First-principles data

PbPoF₆ (R3̄, no. 148) by r2SCAN+rVV10 => average volume per atom 18.1 A^3/atom
PdSeO3 (P21/m) by r2SCAN+rVV10 => density 5.16 g cm⁻³, energy above the convex hull of competing phases 5 meV per atom, cohesive energy 3.84 eV/atom
RbYS₂ (R3̄m, no. 166) by DFT (PBEsol) => Voigt–Reuss–Hill shear modulus 28.84 GPa, Hill Young's modulus EH 71.70 GPa, single-crystal elastic constant C11 90.32 GPa, single-crystal elastic constant C12 24.92 GPa, single-crystal elastic constant C13 26.19 GPa
WGeSi (I4mm, no. 107) by PET-OMAD-S (machine-learned potential) => lowest optical-branch frequency at the BZ center (negative for an imaginary mode) 183.7 cm⁻¹
ZrP₂S₆ (R3, no. 146) by DFT (r2SCAN) => ΔEf -0.79 eV/atom
PbHfO3 (R3m) by DFT (r2SCAN) => average volume per atom 14.4 A^3/atom; vs expt.: PbHfO3 (Pbam): volume 14.12 Å³/atom (diffraction)
Sr3SmZr4F25 (Cm) by PBE0 (remark: 4f levels left out) => calculated direct gap Eg^dir 9.06 eV
LuAuBe4 (F-43m) by DFT (r2SCAN) => magnetization M 0.23 μB/atom
Ge4SSeTe2 (P21/m), sheet, 2 layers by rev-vdW-DF2 => energy of cleavage 0.56 J m-2
Sc₂CCl (P6₃/mmc, no. 194) by DFT (PBEsol) => line resistivity at 8 nm linewidth and 300 K (square cross-section) 28.6 micro-ohm cm
SrMnGe2 (I-4m2) by DFT (r2SCAN) => largest site-resolved magnetic moment 3.87 μB, volume magnetization μ0M 0.00 T, absolute spin polarisation at the Fermi level 0.0 %, lowest energy among non-FM spin configurations, referenced to FM -127 meV per magnetic atom
10^18.5 cm⁻³ Na-doped CuGaSe₂ from growth at 550 °C, Cu share 0.7 and anion share 1 by VASP (PBEsol with hybrid band edges) => log₁₀ of the free-hole density nh in cm⁻³ 17.32, log10 dopant solubility [cm^-3] 18.92, supersaturation Δμ -0.0693 eV
hexagonal GaTe, nanosheet, 4L by DFT-LDA => energy of cleavage 0.20 J m-2
surface of H–Si–NH–Si(NH)(O)–OCH₃ dimers strained by −1% by DFT (PBE) => energy cost of strain and steric crowding 1.12 eV per dimer, ionization potential (IP) 2.97 eV
HfNbB₂ (R3̄m, no. 166) by DFT (PBEsol) => average volume per atom 12.8 A^3/atom
NaTaO₂ (R3m, no. 160) by hybrid DFT (HSE06) => calculated VBM–CBM gap 2.37 eV